tetragonal AgPdF4 (No. 140) / DFT-r2SCAN / formation energy from the elements -1.38 eV atom⁻¹
monoclinic Zn2HfCl8 (No. 12) / r2SCAN+rVV10 / formation energy from the elements -1.71 eV atom⁻¹
tetragonal MnPt4Cu3 (No. 139) / DFT-r2SCAN / formation energy from the elements -0.33 eV atom⁻¹
ZnLa2 (P4/mmm) / DFT-HSE06 / formation energy from the elements -0.23 eV atom⁻¹
orthorhombic Rb2NbO2F3 (No. 62) / DFT-r2SCAN / formation energy from the elements -3.10 eV atom⁻¹
BiAsO3 (P21/m) / r2SCAN+rVV10 / formation energy from the elements -1.30 eV atom⁻¹
tetragonal NiZnAl4 (No. 141) / DFT-r2SCAN / formation energy from the elements -0.27 eV atom⁻¹
hexagonal La3Pd2CuIn3 (No. 189) / DFT-r2SCAN / formation energy from the elements -0.77 eV atom⁻¹
tetragonal Pd6Au2CdAg3 (No. 107) / TM / formation energy from the elements -0.13 eV atom⁻¹
Co2Ag2Sn3 (Amm2) / PET-OMat-S (machine-learned potential) / formation energy from the elements 0.24 eV atom⁻¹
monoclinic Sr3PtAu (No. 14) / DFT-r2SCAN / formation energy from the elements -0.74 eV atom⁻¹
monoclinic La4Sb2N2Se (No. 12) / r2SCAN+rVV10 / formation energy from the elements -1.63 eV atom⁻¹
monoclinic CuAu5Se3 (No. 11) / r2SCAN+rVV10 / formation energy from the elements -0.04 eV atom⁻¹
orthorhombic CoGeTe (No. 61) / DFT-r2SCAN / formation energy from the elements -0.12 eV atom⁻¹
layered lithium iron dioxide (No. 166) / r2SCAN+U / formation energy from the elements -1.92 eV atom⁻¹ [measured: LiFeO2 (alloy, Fm-3m): formation enthalpy -750.7 kJ/mol, or -1.945 eV/atom (solution calorimetry)]
monoclinic TaW2S3Se3 (No. 8) / DFT-r2SCAN (remark: doubtful: it includes the strain energy of another functional's geometry) / formation energy from the elements -0.85 eV atom⁻¹
orthorhombic W2Mo4Co3Ru (No. 38) / DFT-r2SCAN / formation energy from the elements 0.12 eV atom⁻¹
tetragonal Ag2ZnSiS4 (No. 82) / r2SCAN+SOC (remark: doubtful: it includes the strain energy of another functional's geometry) / formation energy from the elements -0.63 eV atom⁻¹
Na3WO4Cl (P4/nmm) / revTPSS / formation energy from the elements -2.05 eV atom⁻¹
monoclinic Cd2Sn2Sb3P (No. 5) / r2SCAN+rVV10 / formation energy from the elements -0.06 eV atom⁻¹
orthorhombic W2Mo2Al3Pt (No. 35) / DFT-HSE06 (remark: doubtful: it includes the strain energy of another functional's geometry) / formation energy from the elements -0.18 eV atom⁻¹
tetragonal LiScSb4O8 (No. 117) / r2SCAN+rVV10 / formation energy from the elements -1.99 eV atom⁻¹
SrPd5P3 (Cmcm) / DFT-r2SCAN / formation energy from the elements -0.71 eV atom⁻¹
monoclinic ZnCdTaN3 (No. 8), SL with (m, n) = (1, 1) / PET-OMAD-S (machine-learned potential) / formation energy from the elements -0.46 eV atom⁻¹
trigonal InSn4Sb7 (No. 164) / optB88-vdW / formation energy from the elements 0.00 eV atom⁻¹
orthorhombic Ga3Al2AsNP3 (No. 20) / MS-B86bl (remark: doubtful: it includes the strain energy of another functional's geometry) / formation energy from the elements -0.45 eV atom⁻¹
CaLaPdSi3 (Fmmm) / DFT-r2SCAN / formation energy from the elements -0.88 eV atom⁻¹
AuInSe2 (P42/m) / r2SCAN+rVV10 / formation energy from the elements -0.38 eV atom⁻¹
orthorhombic Ba2Pd2Sn (No. 43) / DFT-r2SCAN / formation energy from the elements -0.76 eV atom⁻¹
cubic Sc2PdCu (No. 225) / DFT-r2SCAN / formation energy from the elements -0.58 eV atom⁻¹
monoclinic KBa5BiZn3Ge5O19(O2) (No. 4) / DFT-r2SCAN / formation energy from the elements -2.15 eV atom⁻¹
monoclinic lutetium nickelate / r2SCAN+U / formation energy from the elements -2.48 eV atom⁻¹